Computed values

When orthorhombic SnGa₂ZnN₄ in Pmm2, #25 is calculated with DFT-PBEsol, the shear modulus (Hill average) is 80.11 GPa, the Young's modulus (Hill average) is 206.2 GPa, the Poisson's ratio (Hill average) is 0.287, the longitudinal speed of sound in a polycrystal is 6.500 km/s, the transverse speed of sound in a polycrystal is 3.553 km/s and the elastic Debye temperature is 509.4 K. When orthorhombic NiVC in Pma2, #28 is calculated with DFT-r2SCAN, the formation energy is -0.3 eV/atom. When trigonal MoTaHfO₆ in P3̄1c, #163 is calculated with r²SCAN+U, the field gradient Vzz (Hf) is 18.5 ×10²¹ V/m², the field gradient's asymmetry (Hf) is 0.00, the quadrupole coupling size (Hf) is 1505 MHz, the highest NQR line (Hf) is 322 MHz, the field gradient Vzz (Ta) is 14.3 ×10²¹ V/m² and the field gradient's asymmetry (Ta) is 0.00. We ran DFT-r2SCAN on orthorhombic UNiS₃ in Pnma, #62 and found that its field gradient Vzz (Ni) is -12.3 ×10²¹ V/m², its field gradient's asymmetry (Ni) is 0.16, its quadrupole coupling size (Ni) is 48.1 MHz and its highest NQR line (Ni) is 24.1 MHz. We ran r²SCAN+rVV10 on Rb3Nd2SmTe6 in C2/m and found that its nearest neighbours (Sm–Te) is 3.16 Å, its nearest neighbours (Nd–Te) is 3.19 Å and its nearest neighbours (Rb–Te) is 3.62 Å. We ran DFT-r2SCAN on Mg3PdAl3Si2 in P-62m and found that its colour CIELAB (L*) is 80, its colour CIELAB (a*) is 8, its colour CIELAB (b*) is 0.00 and its colour CIELAB (C*) is 8. When tetragonal AlCuAg₂ in P4/mmm, #123 is calculated with HISS, the density of states within about 0.4 eV of the Fermi level is 0.243 states/eV per atom and the highest zone-centre vibration of the computed cell is 254.8 cm⁻¹. We ran r²SCAN+rVV10 on monoclinic InPbNaTe₃ in P2₁/m, #11 and found that its nearest neighbours (In–Te) is 2.71 Å, its nearest neighbours (Pb–Te) is 3.03 Å and its nearest neighbours (Na–Te) is 3.15 Å. When hexagonal Ta₄AlS₈ in P6₃/mmc, #194 is calculated with DFT-r2SCAN, the mean Bader charge (Al) is 2.36 e, the mean Bader charge (Ta) is 1.67 e and the mean Bader charge (S) is -1.13 e. When orthorhombic Ni₃Co₂As₂ in Ibam, #72 is calculated with DFT-r2SCAN, the formation energy is -0.1 eV/atom. We ran DFT-r2SCAN on orthorhombic AlCuTeSe in I2₁2₁2₁, #24 (remark: signs depend on the cell's orientation) and found that its piezoelectric stress coefficient (e14) is -0.01 C/m², its piezoelectric stress coefficient (e25) is 0.00 C/m² and its piezoelectric stress coefficient (e36) is -0.02 C/m². We ran r²SCAN+rVV10 on orthorhombic CuBaSb₂ in Cmcm, #63 and found that its formation energy is -0.7 eV/atom. When CoPd4 in I4/mmm is calculated with DFT-r2SCAN, the magnetisation is 0.52 T and the spin polarisation at Fermi level is -58 %. When cubic NiBa₂TeO₆ in Fm3̄m, #225 is calculated with r²SCAN+U, the gap slope with pressure is 59.4 meV/GPa, the calculated gap slope with log volume is -7.98 eV, the calculated least direct gap slope with log volume is -7.98 eV, the log moment slope with log volume is 0.01 and the hydrostatic bulk modulus is 134 GPa. In the lab, NiBa2TeO6 (12-layer polytype, R-3m) shows a bulk modulus of 102 GPa (powder, synchrotron XRD in diamond anvil cell). When TlMoCl6 in R-3m is calculated with r²SCAN+U+rVV10, the magnetisation is 0.056 T. We ran DFT-r2SCAN on tetragonal PtBaCs₂O₄ in I4̄m2, #119 and found that its formation energy is -1.5 eV/atom.